Task: estimate the r2SCAN+D4 result for BiOI in R-3m.
Answer: average volume per atom 25.7 A^3/atom
In experiments on BiOI (P4/nmm), the volume is 24.16 Å³/atom (diffraction).

Q: What does DD-r2SCANH with spin-orbit coupling give for K₂Au₂SnS₄ (potassium gold tin sulfide) in P1̄ (based on the r²SCAN-rVV10 crystal structure)?
A: The calculated band gap E_g is 3.29 eV.
In experiments on it, the band gap is 2.78 eV.

Q: What does DFT-PBEsol give for Nb5Cu in Cmmm?
A: The elastic-constant Debye temperature T_D is 327.0 K.

Q: What does DFT (r2SCAN) give for Co₃Sn₄ intermetallic in R3̄m?
A: The partial DOS of Co 3d states at E_F per eV and Co atom is 0.52, the partial DOS of Sn 5s states at E_F per eV and Sn atom is 0.029 and the partial DOS of Sn 5p states at E_F per eV and Sn atom is 0.24.

Q: What does r2SCAN+rVV10 with HSE06 band edges give for rhombohedral BaTiO₃(112̄0) grown on cubic GeTe(100)?
A: The band offset VBM(film) − VBM(substrate) is -3.71 eV and the band offset CBM(film) − CBM(substrate) is -0.33 eV.

Q: What does DFT (r2SCAN) give for V₅NiRh₄ intermetallic in Pmmm?
A: The mean V Bader volume is 9.9 Å3, the mean Ni Bader volume is 13.6 Å3 and the mean Rh Bader volume is 17.1 Å3.

Q: What does HSE06+BSE give for SeO₃ in P4̄2₁c (at 2 GPa)?
A: The ground-state direct-exciton binding energy is 1.580 eV, the first bright exciton energy E_X is 3.399 eV and the 589 nm refractive index with excitonic contributions included is 2.011.

Task: estimate the DFT (r2SCAN) result for Mn2As3 in R-3c.
Answer: electric field gradient V_zz at Mn -0.35 ×10²¹ V/m², asymmetry parameter of the electric field gradient at Mn 0.00, Mn quadrupolar coupling magnitude 2.77 MHz, highest NQR transition frequency for Mn 0.832 MHz, electric field gradient V_zz at As 13.8 ×10²¹ V/m² and asymmetry parameter of the electric field gradient at As 0.37

Task: estimate the DFT (r2SCAN) result for Cs₂PtHg intermetallic in P3̄m1.
Answer: unscreened Drude plasma energy 2.92 eV, lowest principal unscreened plasma frequency 1.38 eV, energy of the lowest plasmon mode 5.45 eV, α_s (opaque sample) 62 %, visible transmittance T_vis at a film thickness of 10 nm 67 % and width of the hyperbolic region 0.52 eV

Q: What does DFT (r2SCAN) give for ZnGeO₃ in C2/c?
A: The distance to the convex hull is 35 meV/atom, the cohesion energy is 4.51 eV per atom and the theoretical density is 5.53 g/cm³.

Task: estimate the r2SCAN+U result for V₁₂O₂₉ (vanadium oxide) in P1̄.
Answer: average Bader charge of V 2.30 e and average Bader charge of O -0.95 e

Q: What does DFT (r2SCAN) give for CoTe (cobalt telluride) in P6₃/mmc?
A: The calculated band gap E_g is 0.00 eV.